La4NiBr5 in Immm
functional: r2SCAN+rVV10
mean atomic volume: 30.2 Å3/atom

InCu2Rh5La2 in P4/mbm, #127
functional: r2SCAN
distance between the nearest rhodium and copper atoms: 2.51 Å
distance between the nearest lanthanum and copper atoms: 2.73 Å
distance between the nearest rhodium and indium atoms: 2.85 Å

Al7AgLa2 in P-4m2, #115, neutral antisite lanthanum on the aluminum sublattice (La_Al) (site 2 of 5), 40-atom cell, from the pure elements
functional: AM05
remark: doubtful: it includes the strain energy of another functional's geometry
formation energy E_f: 1.96 eV

PdCa4 in I4_1/amd, #141
functional: r2SCAN
lightness in the CIE L*a*b* color space: 86
CIELAB a* (+ red, − green): 1
colour coordinate b*: 11
CIE 1976 a,b chroma: 11

AlWO4 in Cmmm, #65
functional: PBEsol
frequency of the lowest Γ-point optical mode (negative values denote imaginary frequencies): 146.7 cm^-1

NpNdO2I2 in P4mm, #99
functional: r2SCAN+rVV10
density-of-states mass of conduction electrons: 4.3 mₑ
N_c at 300 K: 2.2e+20 cm^-3
ΔE to next CB (same spin): 0.10 eV
hole effective mass: 23 mₑ
m*_DOS,h: 17 mₑ
effective density of states for holes at T = 300 K: 1.8e+21 cm^-3

AlIn4P3Sb2 in I-4m2, #119
functional: r2SCANh
calculated lowest direct bandgap: 1.055 eV

ordered Cd0.75Hg0.25Te in R3m, #160, +1.5% uniaxial strain along [1-100]
functional: HSE06
frequency of the lowest Γ-point optical mode (negative values denote imaginary frequencies): 21.71 cm^-1

sinoite (disilicon dinitride oxide), +1.5% biaxial strain in the (001) plane
functional: PBEsol
mean atomic volume: 12.3 Å3/atom
experiment: unstrained Si2N2O (Cmc21): volume 11.81 Å³/atom (diffraction)

elpasolite Rb2NaAlF6 in Fm-3m
functional: r2SCAN
ΔE_hull: 0.0 meV/atom
E_coh: 4.60 eV atom⁻¹
volumetric mass density: 3.93 g/cm³

CdSiN2 (102) surface in I-42d, #122
functional: r2SCAN+rVV10
surface energy σ: 2.28 J/m2

Cs2HfF6 (cesium hexafluorohafnate) in Fm-3m, #225
functional: BLYP
calculated band gap: 7.30 eV

Mn2NiNa2O6 in C2/m, #12
functional: HSE06
calculated smallest direct gap: 3.60 eV

C15H10O6Zn in P2/c, #13
functional: r2SCAN+rVV10
m*_DOS,h: 5.1 mₑ
effective density of states for holes at T = 300 K: 2.9e+20 cm^-3
valence-band separation E_v1 − E_v2: 0.00 eV

Sn2Co4YGe4 in I-42m, #121
functional: r2SCAN
C11: 251 GPa
C12: 59.1 GPa
C13: 84.8 GPa
C33: 239 GPa
C44: 72.4 GPa
C66: 36.7 GPa

InAuAg2 in P3m1, #156
functional: PET-OMAD-S (machine-learned potential)
bulk elastic modulus: 100 GPa

Ba3Li2Si2 in Pbcm, #57
functional: r2SCAN
conduction-band effective mass: 0.79 mₑ

Al2SrGe2O8 in C2/c, #15
functional: r2SCAN shifted to the HSE06 gap
static refractive index n(0): 1.61
optical dielectric constant: 2.58
refractive index n (λ = 589 nm): 1.62
static electronic birefringence: 0.026
optical birefringence at 589 nm: 0.027
Abbe coefficient: 59

BeZn2O3 in Imm2, #44, p-type conduction
functional: r2SCAN + spin-orbit coupling
Seebeck coefficient at 300 K and a carrier concentration of 1e+18 cm⁻³: 598 μV/K
Seebeck coefficient at 300 K and a carrier concentration of 1e+19 cm⁻³: 400 μV/K
Seebeck coefficient at 300 K and a carrier concentration of 1e+20 cm⁻³: 213 μV/K
Seebeck coefficient at 300 K and a carrier concentration of 1e+21 cm⁻³: 72 μV/K

PtCoO2 on α-Ga2O3(0001)
functional: r2SCAN
interface energy E_int: 0.16 J/m2

α-magnesium bismuthide
functional: r2SCAN+rVV10
Mg root mean square displacement (1D RMSD) at 298 K: 0.146 Å
Bi root mean square displacement (1D RMSD) at 298 K: 0.122 Å

Zr3Gd4O12 in P-1, #2, at 600 K
functional: r2SCAN
median mean free path Λ of thermal energy carriers: 29 nm
median group velocity v_g of the heat carriers: 3.0 km s⁻¹
median τ_ph (heat carriers): 7.1 ps

K3MgCl5 in I4/mcm
functional: r2SCAN+rVV10 shifted to the HSE06 gap
direct absorption edge (α = 1 μm⁻¹): 6.04 eV
calculated absorption edge offset above E_g: 0.24 eV
direct absorption edge (α = 10 μm⁻¹): 7.50 eV
α_dir(589 nm): 0.00 per μm
photovoltaic efficiency limit of a 0.5 μm film from direct optical transitions: 0.0 %

InCdAgS3 in Cm, #8
functional: HSE06 + spin-orbit coupling
undoped thermopower S at 900 K with relaxation time inversely proportional to the DOS: -677 μV/K

Y2MgIr2 in Immm
functional: r2SCAN
interband part of Im ε(ω) at a photon energy of 0.5 eV: 33
interband part of Im ε(ω) at a photon energy of 0.75 eV: 38
interband part of Im ε(ω) at a photon energy of 1 eV: 28
interband part of Im ε(ω) at a photon energy of 1.25 eV: 21
interband part of Im ε(ω) at a photon energy of 1.5 eV: 20
interband part of Im ε(ω) at a photon energy of 2 eV: 15

amorphous Si56C26N5H13 (mass density 2.048 g cm⁻³)
functional: r2SCAN+rVV10
remark: a learned potential made the glass
Young modulus: 100.454 GPa
mean bond length: 2.026 Å
formation energy per atom (E_form): 0.159 eV atom⁻¹
P: -3.272 GPa

Hg2BeTe3 in Cmc21
functional: r2SCAN+rVV10
C11: 76.0 GPa
C12: 38.2 GPa
C13: 27.4 GPa
C22: 78.7 GPa
C23: 28.2 GPa
C33: 92.0 GPa

VScSi in Pnma, #62
functional: r2SCAN
calculated band gap: 0.00 eV

KRh2O4 in Pm
functional: r2SCAN
K 3p orbital occupancy per atom: 6.0
occupied K 3p band center relative to the Fermi level: -13.49 eV
Rh 4d orbital occupancy per atom: 7.2
occupied Rh 4d band center relative to the Fermi level: -2.69 eV
O 2p orbital occupancy per atom: 4.9
occupied O 2p band center relative to the Fermi level: -4.17 eV

half-Heusler RuVSb
functional: r2SCAN
powder SHG coefficient: 45.0 pm/V
largest nonlinear optical coefficient d with fundamental and second harmonic polarised in the same direction: 61.5 pm/V
refraction index: 5.169
Miller's delta: 0.003 pm/V

ZnCaSrSbAs (010) surface in Cmc2_1, #36, top layer Sr, then As, from the bulk band edges
functional: HSE06
surface electron affinity χ: 1.47 eV

Cr4OF11 in C2, #5
functional: r2SCAN+U
C11: 161 GPa
C12: 18.9 GPa
C13: 45.9 GPa
C22: 100 GPa
C23: 13.7 GPa
C33: 79.1 GPa